First-principles data

[RS-DDH] Zn8S4Se3Te (space group No. 25), neutral vacant zinc site (VZn) (site 4 of 5), calculated in a cell of 32 atoms (remark: doubtful: the moment doesn't fit the electron count, so bands are partly filled on this k-mesh): calculated widest DOS gap near the Fermi level E_F = 1.724 eV, calculated gap between the highest occupied and lowest unoccupied levels = 0.000 eV, cell spin magnetic moment = 1 Bohr magnetons, maximum spin magnetic moment on a single atom = 0.309 Bohr magnetons
[HSE06 hybrid DFT] Cd4HgTe5 (space group No. 119), neutral vacant cadmium site (VCd) (site 2 of 2), calculated in a cell of 30 atoms: calculated widest DOS gap near the Fermi level E_F = 1.146 eV, calculated gap between the highest occupied and lowest unoccupied levels = 0.000 eV [observed: undoped Cd4HgTe5 (alloy, F-43m): band gap 1.05 eV (300 K, optical transmission)]
[HSE06 hybrid DFT] Ba3CaTe4 (space group No. 65), neutral calcium-on-barium antisite defect (CaBa) (site 2 of 2), calculated in a cell of 32 atoms: calculated widest DOS gap near the Fermi level E_F = 2.290 eV, calculated gap between the highest occupied and lowest unoccupied levels = 2.290 eV
[HSE06+D3] Sb2AsS2 (space group No. 12), zinc on the sulfur site (ZnS) (3-fold site), 25% Zn-doped: calculated widest DOS gap near the Fermi level E_F = 0.512 eV, calculated gap between the highest occupied and lowest unoccupied levels = 0.512 eV
[DFT (PBEsol)] Ca4Bi2O (space group No. 139), sulfur on the oxygen site (SO), 1/5 substitution: calculated widest DOS gap near the Fermi level E_F = 0.773 eV, calculated gap between the highest occupied and lowest unoccupied levels = 0.773 eV
[rVV10] Mo4S2Se3Te3 (space group No. 1), chlorine on the tellurium site (ClTe) (site 3 of 3), 1/6 substitution (remark: doubtful: it relaxed to a cell whose proportions differ from the given one's by over 8%): calculated widest DOS gap near the Fermi level E_F = 0.459 eV, calculated gap between the highest occupied and lowest unoccupied levels = 0.000 eV
[DFT (PBEsol)] hexagonal bismuth phosphate (space group No. 152), antimony on the phosphorus site (SbP), 1/6 substitution: calculated widest DOS gap near the Fermi level E_F = 2.873 eV, calculated gap between the highest occupied and lowest unoccupied levels = 2.873 eV [observed: undoped BiPO4 (phase not stated): optical gap 4.2 eV (Tauc-type extrapolation, hydrothermal powder, UV-Vis diffuse reflectance)]
[DFT-LDA] lead(II,IV) oxide (Pb3O4) (space group No. 55), copper on the lead site (CuPb) (site 2 of 2), 1/12 substitution (remark: doubtful: the run may have ended in a false, metastable or unconverged electronic or spin state): calculated widest DOS gap near the Fermi level E_F = 0.565 eV, calculated gap between the highest occupied and lowest unoccupied levels = 0.000 eV [observed: undoped Pb3O4 (red lead, P42/mbc): band gap 2.14 eV]
[HSE12] potassium sulfite (K2SO3) (space group No. 164), chlorine on the oxygen site (ClO), 1/18 substitution (remark: doubtful): calculated widest DOS gap near the Fermi level E_F = 3.087 eV
[HSE06 hybrid DFT] lutetium pyrosilicate (Lu2Si2O7) (space group No. 92), neutral vacant silicon site (VSi), calculated in a cell of 44 atoms: calculated widest DOS gap near the Fermi level E_F = 3.099 eV, calculated gap between the highest occupied and lowest unoccupied levels = 3.099 eV, cell spin magnetic moment = 2 Bohr magnetons, maximum spin magnetic moment on a single atom = 0.781 Bohr magnetons [observed: undoped Lu2Si2O7 (C2/m): optical gap 7.15 eV (10 K, exciton peak in synchrotron VUV luminescence excitation)]
[HSE06 hybrid DFT] InGa5P4As2 (space group No. 8): calculated widest DOS gap near the Fermi level E_F = 1.703 eV, calculated gap between the highest occupied and lowest unoccupied levels = 1.703 eV
[HSE06 hybrid DFT] Cd3Hg3S5Te (space group No. 156), neutral interstitial cadmium (Cd_i), calculated in a cell of 36 atoms: calculated widest DOS gap near the Fermi level E_F = 0.570 eV, calculated gap between the highest occupied and lowest unoccupied levels = 0.570 eV
[DFT (PBEsol)] Li2RaSiS4 (space group No. 121): calculated widest DOS gap near the Fermi level E_F = 2.648 eV, calculated gap between the highest occupied and lowest unoccupied levels = 2.648 eV
[HSE06 hybrid DFT] 4H-tin disulfide (space group No. 186), manganese on the tin site (MnSn), 1/18 substitution: calculated widest DOS gap near the Fermi level E_F = 1.608 eV, calculated gap between the highest occupied and lowest unoccupied levels = 1.608 eV, cell spin magnetic moment = 3 Bohr magnetons, maximum spin magnetic moment on a single atom = 3.543 Bohr magnetons [observed: undoped SnS2 (4-layer polytype, P63mc): band gap 2.22 eV (optical absorption)]
[DFT (PBEsol)] AlGaN2 (space group No. 156), neutral vacant aluminum site (VAl) (site 1 of 2), calculated in a cell of 32 atoms: calculated widest DOS gap near the Fermi level E_F = 1.665 eV, calculated gap between the highest occupied and lowest unoccupied levels = 0.000 eV
[HSE06 hybrid DFT] SC16 gallium arsenide (space group No. 205), chlorine on the arsenic site (ClAs), 1/16 substitution: calculated widest DOS gap near the Fermi level E_F = 0.503 eV, calculated gap between the highest occupied and lowest unoccupied levels = 0.503 eV [observed: undoped GaAs (zincblende, F-43m): band gap 1.4 eV]